Calculated properties

r2SCAN run on Hf4Al4C7 (space group P-3m1) finished: average volume per atom = 12 Å3/atom
r2SCAN run on TiFeGe (space group Pnma) finished: average volume per atom = 14 Å3/atom
PBEsol run on KCdCO3F (space group P-6m2), at 1.5 GPa finished: average volume per atom = 14 Å3/atom; vs measured: KCdCO3F (P-6m2) at ambient pressure: volume 14.44 Å³/atom (293 K, diffraction)
HSE06 run on CuFe2GaTe4 (space group I-42m) finished: average volume per atom = 29 Å3/atom
vdW-DF3-opt1 run on Ti4ZnInO2 (space group P-6m2), +2.4% biaxial strain in the (10-10) plane finished: average volume per atom = 14 Å3/atom
r2SCAN-L run on calcium dioxide (space group Immm), at 2.5 GPa finished: average volume per atom = 12 Å3/atom
r2SCAN run on Pd8Au (space group I4/mmm) finished: average volume per atom = 15 Å3/atom
SOGGA11 run on cubic antiperovskite Ca3GeO (space group Pm-3m), at 8 GPa finished: average volume per atom = 20 Å3/atom; vs measured: Ca3GeO (Pm-3m) at ambient pressure: volume 21.14 Å³/atom (diffraction)